{"compound": "Be1 Te1", "space_group": "No. 216", "system": "+1.5% (001) biaxial strain", "method": "GFN1-xTB (tight binding)", "E(ε) − E(0) [meV/atom]": 4.467, "avg. in-plane stress (+ = tension) [GPa]": 2.185}
{"compound": "Ce3 Co2 Ge2", "space_group": "No. 71", "method": "r2SCAN meta-GGA", "atomic volume [Å³ per atom]": 21.0}
{"compound": "B2 Mg3", "space_group": "No. 194", "method": "r2SCAN meta-GGA", "total magnetic moment per atom [μ_B/atom]": 0.00}
{"compound": "B1 C2 Pd2", "space_group": "No. 139", "method": "MACE-MPA-0 (machine-learned potential)", "lowest optical-branch frequency at the BZ center (negative for an imaginary mode) [cm-1]": -211.4}
{"compound": "La1 Pt1 Sn1", "space_group": "No. 194", "method": "DFT (PBE)", "atomic volume [Å³ per atom]": 25.0, "observed": "La1 Pt1 Sn1 (Pnma): volume = 23.63 Å³/atom (diffraction)"}
{"compound": "hcp Sr", "method": "AM05", "(ρλ)_ab [10⁻¹⁶ Ω m²]": 41.19, "ρ_0λ along c [10⁻¹⁶ Ω m²]": 18.85}
{"compound": "Sr2RuH4", "space_group": "I4/mmm", "method": "r2SCANh", "total magnetic moment per atom [μ_B/atom]": 0.00}
{"compound": "Cd2 Hg1 S1 Se2", "space_group": "No. 119", "method": "DFT (PBEsol)", "C44 [GPa]": 22.47, "ν_VRH": 0.372, "longitudinal wave velocity of the polycrystalline aggregate [km s⁻¹]": 3.478, "aggregate shear-wave velocity V_S [km s⁻¹]": 1.568, "Θ_D (elastic) [K]": 174.8}
{"compound": "Mo3 P5", "space_group": "No. 187", "method": "r2SCAN meta-GGA", "atomic volume [Å³ per atom]": 15.9}
{"compound": "NaNCO", "space_group": "R3m", "system": "-1.2% biaxial strain in the (0001) plane", "method": "HSEsol", "computed direct gap E_g,dir [eV]": 6.086}
{"compound": "Bi5 Pd3 Sb1", "space_group": "No. 157", "method": "r2SCAN meta-GGA", "total magnetic moment per atom [μ_B/atom]": 0.00}
{"compound": "cubic BaSnO3", "space_group": "Pm-3m", "method": "r2SCAN meta-GGA", "crystallographic density D_x [g/cm^3]": 7.16, "E_compound − E_competing phases [meV/atom]": -36, "atomisation energy per atom [eV atom⁻¹]": 5.23, "observed": "density = 7.24 g/cm³"}
{"compound": "Bi2 Cl1 S1", "space_group": "No. 166", "method": "r2SCAN+rVV10", "atomic volume [Å³ per atom]": 30.5}
{"compound": "As1 Mg1 Pd1", "space_group": "No. 216", "method": "r2SCAN, from the optical spectrum", "plasma frequency of the Drude term [eV]": 5.93}
{"compound": "Li2CuNbSe4", "space_group": "P-42m", "method": "r2SCAN meta-GGA", "atomic volume [Å³ per atom]": 27.6}
{"compound": "LiMnP", "space_group": "P4222", "method": "r2SCAN+rVV10", "crystallographic density D_x [g/cm^3]": 3.23, "E_compound − E_competing phases [meV/atom]": 30, "atomisation energy per atom [eV atom⁻¹]": 3.60, "observed": "LiMnP (LiMnP type, P4/nmm): density = 3.05 g/cm³ (measured density)"}
{"compound": "In3 Te6 Tl1", "space_group": "No. 8", "method": "r2SCAN meta-GGA", "crystallographic density D_x [g/cm^3]": 5.09, "atomisation energy per atom [eV atom⁻¹]": 2.64}
{"compound": "F6 Li1 P1", "space_group": "No. 148", "method": "DFT (PBEsol)", "C33 [GPa]": 61.35, "C44 [GPa]": 22.08, "ν_VRH": 0.141, "longitudinal wave velocity of the polycrystalline aggregate [km s⁻¹]": 4.003, "aggregate shear-wave velocity V_S [km s⁻¹]": 2.588, "Θ_D (elastic) [K]": 379.6}
{"compound": "P2 Ra1 Sn2", "space_group": "No. 105", "method": "r2SCAN meta-GGA", "total magnetic moment per atom [μ_B/atom]": 0.00}
{"compound": "Cu1 Li1 O4 Sb1", "space_group": "No. 13", "method": "r2SCAN+D4", "largest local moment [μB]": 0.65, "net magnetization [T]": 0.00, "min(E_non-FM) − E_FM [meV per magnetic atom]": -10.5}
{"compound": "rock-salt ZrN", "method": "PBEsol+SOC", "remark": "doubtful: it includes the strain energy of another functional's geometry", "E_f [eV atom⁻¹]": -1.97, "observed": "formation enthalpy = -1.894 eV/atom (298 K)"}
{"compound": "Rb4Pb3Sn", "space_group": "P-43n", "method": "HSE06 hybrid DFT", "computed energy gap [eV]": 0.98}
{"compound": "F2 S1 Zr1", "space_group": "No. 12", "method": "r2SCAN+rVV10", "atomic volume [Å³ per atom]": 16.7}
{"compound": "Cs1 Mg4 P3", "space_group": "No. 123", "method": "r2SCAN+rVV10", "crystallographic density D_x [g/cm^3]": 2.71, "E_compound − E_competing phases [meV/atom]": -2, "atomisation energy per atom [eV atom⁻¹]": 3.16}